* Mg5Rh in C2/m: DFT (r2SCAN) shear modulus 32.4 GPa, Young's modulus 80.1 GPa, Poisson ratio 0.24, density 3.20 g/cm³, hydrostatic bulk modulus 48.2 GPa, universal anisotropy index 3.4
* Ag3Zn3Al in P63/m: DFT (r2SCAN) formation energy -0.04 eV/atom
* Ti10Sn3Sb3 in P-62m, (10-10) surface: r2SCAN+rVV10 surface energy 1.57 J/m2
* In2AlAsSe3 in Cm: r2SCAN+rVV10 vibrational free energy (50 K) 29 meV/atom, vibrational free energy (100 K) 24 meV/atom, vibrational free energy (200 K) 1 meV/atom, vibrational free energy (298 K) -32 meV/atom, vibrational free energy (600 K) -178 meV/atom, vibrational free energy (1000 K) -430 meV/atom
* Cs2O2 in Immm: r2SCAN+rVV10 electron mass (along c) 0.55 m_e, electron mass (along a) 0.56 m_e, electron mass (along b) 0.70 m_e
* CuPd3Te6 in R3: DFT (r2SCAN) states at Fermi level with spin-orbit coupling 0.50 per eV per atom
* LiZrPtGa in F-43m: DFT-PBEsol mean electronic relative permittivity 17.61, long-wavelength refractive index (mean over directions) 4.197, birefringence (extraordinary less ordinary index) 0.000
* Nb3NiSi2 in I4/mcm: DFT (r2SCAN) density 7.25 g/cm³, energy above competing phases 155 meV/atom, cohesive energy 6.11 eV/atom, states at Fermi level 0.62 per eV per atom
* Zr2NiPdCu2Ga2 in P-4m2: DFT (r2SCAN) absorption of a small sphere in water (400 to 700 nm) 13 μm²/μm³, absorption of a small sphere in water (700 to 1350 nm) 5.4 μm²/μm³
* Ba2IrO4 in P4/mmm: DFT (r2SCAN) mean Bader charge (Ba) 1.60 e, mean Bader charge (Ir) 1.38 e, mean Bader charge (O) -1.15 e
* L12 TiPt3 in Pm-3m: DFT (LDA) (remark: without LO-TO splitting) highest zone-center phonon frequency 181 cm-1
* hexagonal GaN(10-10) with a Mg(10-10) overlayer: r2SCAN+rVV10 (remark: this method failed a lab check: work of separation) work of separation 2.20 J/m²
* C9H15NO8 in P2_1: r2SCAN+rVV10 electrons per atom (filled shells, C 2p) 2.4, band centre from the valence band top (filled shells, C 2p) -6.12 eV, electrons per atom (filled shells, H 1s) 0.5, band centre from the valence band top (filled shells, H 1s) -6.29 eV, electrons per atom (filled shells, O 2p) 4.7, band centre from the valence band top (filled shells, O 2p) -4.46 eV
* spinel ZnGa2O4 in Fd-3m: LAK isotropic shear modulus 89.7 GPa, isotropic Young's modulus 233 GPa, isotropic Poisson's ratio 0.298, elastic constant C11 259 GPa, elastic constant C12 159 GPa, elastic constant C13 159 GPa; vs measured: Young's modulus = 227 GPa (polycrystal)
* Ag3AuTe2 in R32: DFT-PBEsol (remark: doubtful) mean electronic relative permittivity 13.76, long-wavelength refractive index (mean over directions) 3.709
* Sm3AlC in Pm-3m: DFT (r2SCAN) bulk modulus 73 GPa
* CsNa3P4O12·4H2O in Imm2: DFT (r2SCAN) strongest Raman line 3589 cm-1, strongest Raman line percent of area 16, strongest Raman line efficiency 26 ×10⁻⁹ per cm per sr, total Raman efficiency 160 ×10⁻⁹ per cm per sr, mean electronic permittivity 2.20
* MgAl2GeN4 in I-42m: DFT (r2SCAN) band edge's slope at 300 K (valence edge at a fixed lattice) 0.29 meV/K, band edge's zero point shift (valence edge at a fixed lattice) 215 meV, band edge's shift at 300 K (valence edge at a fixed lattice) 258 meV
* Li3USn2S6 in C2/m: DFT (r2SCAN) net magnetic moment 0.00 μB/atom
* Zr3WN6 in Cmc2_1, 600 K: DFT (r2SCAN) lattice thermal conductivity (a) 3.8 W/(m K), lattice thermal conductivity (b) 2.6 W/(m K), lattice thermal conductivity (c) 4.1 W/(m K)
* ε-Fe3N, moments alternating up-down-up-down: DFT (r2SCAN) net magnetic moment 0.00 μB/atom; vs measured: Fe3N (ε, P6322): saturation moment per atom = 1.49 μB (298 K)
* ZrB12 in Fm-3m: RPBE volume 7.9 Å³/atom; vs measured: volume = 7.81 Å³/atom (140 K, diffraction)
* CuCoGaO4 in Imma: r2SCAN+U and HSE06 static dielectric constant 12.3
* δ-Y2S3, S and Y on each other's sites, charge: 0: DFT (r2SCAN) (remark: ends as another defect, in which an exchanged atom lies far from the site that it was given) energy to exchange two nearby atoms 7.88 eV
* bixbyite In2O3, C–Ti complex (C_O–Ti_In): PBE0 (remark: the host may rearrange around C_O–Ti_In(+5); C_O–Ti_In(+5) may not be converged) transition level above valence band (+5/+2) 2.39 eV
* CuV2F12 in P-1: hybrid DFT (HSE06) calculated band gap 3.49 eV
* Ba3Ag2Zn2P4 in P-3m1, holes: r2SCAN+SOC (remark: The undoped crystal's own electrons and holes change the coefficient by 10 μV/K or more up to 10²⁰ per cm³ at 300 K, up to 10²⁰ at 600 K and up to 10²⁰ at 900 K, and the second set's often at heavier doping and lower temperature too. Those values hang on the overlap, and on giving electrons and holes the same relaxation time. r2SCAN can close a real gap) Seebeck coefficient at 300 K (doping 1e+21 per cm³) 23 μV/K
* Tl3HoEr2Te6 in C2/m: hybrid DFT (HSE06) (remark: 4f levels left out) calculated band gap 0.96 eV
* VIrGe in F-43m: DFT (r2SCAN) (remark: signs depend on the cell's orientation) piezoelectric strain coefficient (d14) -9.1 pC/N
* ScAl2CNO in R-3m, +3% uniaxial deformation along [11-20], cell otherwise fixed: SevenNet-l3i5+D3(BJ) (machine-learned potential) energy relative to the unstrained cell 9.871 meV/atom, uniaxial stress, positive in tension 9.350 GPa
* GeMoO4 in P213: DFT (r2SCAN) calculated band gap 3.25 eV
* Y2ZrP3 in I4/mmm, -0.5% isotropic strain within the (001) plane: N12 calculated band gap 0.00 eV